At the DFT-r2SCAN level, Ta3B4 (Immm, no. 71) shows a computed band-gap energy of 0.0 eV. At the DFT-PBE level, AgAuF8 (C2/c, no. 15) shows a density ρ of 4.66 g cm⁻³, a formation energy with respect to competing phases of 0 meV atom⁻¹ and an energy of cohesion of 2.39 eV atom⁻¹. Measurements on LaSb (Fm-3m) find a cohesive energy of 913 kJ/mol (heats of formation). According to DFT-PBE, rock-salt LaSb (Fm-3m) has a density ρ of 6.16 g cm⁻³, a formation energy with respect to competing phases of -217 meV atom⁻¹, an energy of cohesion of 4.74 eV atom⁻¹ and a density of states at the Fermi energy of 0.117 per eV per atom. At the DFT-r2SCAN level, Ti8Co16Ga7C2 (I4/mmm, no. 139) shows a density ρ of 7.86 g cm⁻³, a formation energy with respect to competing phases of 87 meV atom⁻¹, an energy of cohesion of 4.89 eV atom⁻¹ and a density of states at the Fermi energy of 0.31 per eV per atom. According to DFT-r2SCAN, Sc2Pt3Ga (P-3m1, no. 164) has a total magnetic moment per atom of 0.0 μ_B/atom. According to r2SCAN+rVV10, Fr4Sb2S5 (Cm, no. 8) has an enthalpy of formation of -1.0 eV atom⁻¹. At the DFT-r2SCAN level, LiNbO3-type zinc metagermanate shows an enthalpy of formation of -1.7 eV atom⁻¹. According to DFT-r2SCAN, KSb3O5 (P21/c, no. 14) (remark: without LO-TO splitting) has a highest optical phonon frequency at Γ of 717 cm^-1. According to r2SCAN+rVV10, beta-BiI (C2/m) has a density ρ of 6.89 g cm⁻³, a formation energy with respect to competing phases of 12 meV atom⁻¹ and an energy of cohesion of 2.33 eV atom⁻¹. At the PBEsol, of the electrons alone, at long wavelengths level, pyrochlore bismuth platinate shows a refractive index of 3.160 and a refractive index anisotropy (Δn) of 0.000. At the DFT-HSE06 level, Sc(CN2)F (C2/m, no. 12) shows an electronic dielectric constant of 3.17, a min. optical phonon freq. (Γ point) of 98 cm^-1 and a maximum zone-center phonon frequency with LO-TO splitting of 2295 cm^-1. According to DFT-HSE06, monoclinic yttrium oxytungstate has a computed band-gap energy of 4.9 eV. According to DFT-PBE, La2Rh2Sn (P4/mbm, no. 127) has a density ρ of 8.48 g cm⁻³, an energy of cohesion of 5.40 eV atom⁻¹ and a density of states at the Fermi energy of 0.62 per eV per atom. When TaC (Fm-3m) is measured, the C44 is 153 GPa (B1, single crystal, ultrasonics), the Poisson's ratio is 0.24 (face centered cubic) and the Debye temperature is 590 K (rock salt, powder, calorimetric, specific heat). According to AM05, rock-salt tantalum carbide (Fm-3m, no. 225) has an elastic stiffness constant C44 of 186.9 GPa, a νH of 0.225, a polycrystalline P-wave velocity of 6.736 km/s, a polycrystalline shear wave velocity of 4.011 km/s and a Debye temperature derived from elastic moduli of 595.9 K. At the r2SCAN+rVV10 level, RhSCl (F-43m) shows a density ρ of 4.60 g cm⁻³, a formation energy with respect to competing phases of 24 meV atom⁻¹ and an energy of cohesion of 4.17 eV atom⁻¹. Experimentally, WOCl4 (I4) has a density of 3.95 g/cm³ (tetragonal). At the r2SCAN+D4 level, tungsten oxytetrachloride (I4, no. 79) shows a density ρ of 3.97 g cm⁻³. As measured, Al0.5In0.5N (alloy, wurtzite, P63mc) has an optical gap of 2.56 eV (film, sputtered on sapphire, degenerate n-type 10^20-10^21 cm-3, Burstein-Moss shifted). At the GW (G0W0@PBE) level, InAlN2 (P3m1, no. 156) (+0.8% biaxial strain in the (0001) plane) shows a computed band-gap energy of 1.9 eV. At the DFT-r2SCAN level, Li2Ti4N5 (C2/m, no. 12) shows a total magnetic moment per atom of 0.0 μ_B/atom. At the DFT (LDA) level, A15 Ti3Sb shows an enthalpy of formation of -0.4 eV atom⁻¹. When unstrained Re (P63/mmc) is measured, the volume is 14.71 Å³/atom (diffraction). According to AM05, hexagonal close-packed rhenium (-1.2% biaxial strain in the (0001) plane) has an atomic volume of 14 Å³/atom. According to DFT-PBEsol, HfTi3C4 (P4/mmm, no. 123) has a lowest optical phonon frequency at Γ (imaginary shown as negative) of 150.1 cm^-1, a phonon-limited in-plane resistivity ρab at 300 K of 18.94 micro-ohm cm, a c-axis electron-phonon resistivity at 300 K of 17.32 micro-ohm cm, an electron-phonon coupling constant λ of 0.229 and an electron mean free path λ (300 K) of 17.11 nm. According to DFT-PBEsol, alpha-IrSn4 has a direction-averaged CLTE (PBEsol, full QHA, T = 300 K) of 11.6 10⁻⁶/K and a PBEsol thermal expansion mode cancellation ratio −α_neg/α_pos at 300 K of 0.0 %. At the DFT-r2SCAN level, IrCuAl2 (P4/mmm, no. 123) (remark: without LO-TO splitting) shows a highest optical phonon frequency at Γ of 403 cm^-1. In experiments on GaTe (C2/m), the electronic permittivity is 6.2. According to DFT-r2SCAN, monoclinic gallium telluride has an electronic dielectric constant of 8.66.